Calculated properties

Q: What does HSE06 give for monoclinic CuMgF$_5$ [C2/c, monoclinic]?
A: The calculated band gap E$_g$ is 3.55 eV.

Task: estimate the HSE06 result for monoclinic MnFe$_2$Co$_3$ [C2/m, monoclinic].
Answer: calculated band gap E$_g$ 0.00 eV

Task: estimate the HSE06 result for SiGe2 [C2221].
Answer: calculated band gap E$_g$ 1.31 eV

Q: What does HSE06 give for monoclinic Er$_2$Mo$_3$O$_{10}$(SeO$_3$)$_2$·H$_2$O [P2$_1$/m, monoclinic] (remark: 4f levels left out)?
A: The calculated band gap E$_g$ is 2.46 eV.

Task: estimate the mBEEF result for trigonal YScGa$_2$O$_6$ [P-3, trigonal].
Answer: calculated band gap E$_g$ 3.63 eV

Q: What does rev-vdW-DF2 give for trigonal Ca$_2$PdAu$_3$In$_2$ [P3m1, trigonal] ((0001) biaxial strain, ε = +1%)?
A: The calculated band gap E$_g$ is 0.00 eV.

Task: estimate the r²SCAN result for cubic BaYAg$_4$ [F-43m, cubic] (cell parameters taken from BaYPt$_4$).
Answer: calculated band gap E$_g$ 0.00 eV

Q: What does HSE06 give for tetragonal TmAgS$_2$ [I4$_1$md, tetragonal] (remark: 4f levels left out)?
A: The calculated band gap E$_g$ is 1.89 eV.

Task: estimate the HSE06 result for orthorhombic Mg$_2$AlO$_2$(BO$_3$) [Pbam, orthorhombic].
Answer: calculated band gap E$_g$ 7.27 eV

Task: estimate the rVV10 result for monoclinic Hf$_3$TaS$_2$Te$_5$Se [Pm, monoclinic] ((010) biaxial strain, ε = +1.5%).
Answer: calculated band gap E$_g$ 0.00 eV

Task: estimate the r²SCAN result for orthorhombic Ti$_5$Co$_6$Ni [Immm, orthorhombic] (sheared by +1.5% between the [010] and [100] axes).
Answer: calculated band gap E$_g$ 0.00 eV

Q: What does HSE06 give for HgSiSe2 [I4/mcm]?
A: The calculated band gap E$_g$ is 0.00 eV.

Q: What does HSE06 give for orthorhombic RbCuZrSe$_3$ [Cmcm, orthorhombic] (structure from r2SCAN with the rVV10 vdW correction)?
A: The calculated band gap E$_g$ is 1.00 eV.
In experiments on RbCuZrSe3 (Cmcm), the band gap is 0.95 eV (diffuse reflectance).

Task: estimate the GGA-PBEsol result for tetragonal TiNb$_2$Al [P4$_2$/mmc, tetragonal] (cell parameters taken from TiNb$_2$Sn).
Answer: calculated band gap E$_g$ 0.00 eV

Q: What does r²SCAN give for tetragonal CrCo$_2$Ir [P4/mmm, tetragonal]?
A: The calculated band gap E$_g$ is 0.00 eV.

Q: What does r²SCAN give for monoclinic VMoGe$_3$As [Cm, monoclinic]?
A: The calculated band gap E$_g$ is 0.00 eV.

Q: What does HSE06 give for MgCo2RuC [P4/mmm]?
A: The calculated band gap E$_g$ is 0.00 eV.

Task: estimate the r²SCAN result for the wolframite InNbO$_4$ (010) surface (11.6 Å thick).
Answer: calculated band gap E$_g$ 3.72 eV

Q: What does HSE06 give for alluaudite-type AgCo$_3$(HPO$_4$)$_2$(PO$_4$)?
A: The calculated band gap E$_g$ is 4.40 eV.

Task: estimate the HSE06 result for Pb4HgS5 [R-3m].
Answer: calculated band gap E$_g$ 1.02 eV

Q: What does PBEsol0 give for monoclinic ordered MgSnP$_{0.5}$As$_{1.5}$ [C2, monoclinic]?
A: The calculated band gap E$_g$ is 1.95 eV.

Task: estimate the HSE06 result for monoclinic InTe$_2$Se [P2$_1$/m, monoclinic].
Answer: calculated band gap E$_g$ 0.00 eV

Task: estimate the r²SCAN result for tetragonal TlY(AsO$_4$)$_2$ [I-4m2, tetragonal].
Answer: calculated band gap E$_g$ 2.20 eV

Q: What does GGA-PBEsol give for GaAl4N2As3 [I-4m2] (at 6 GPa)?
A: The calculated band gap E$_g$ is 0.00 eV.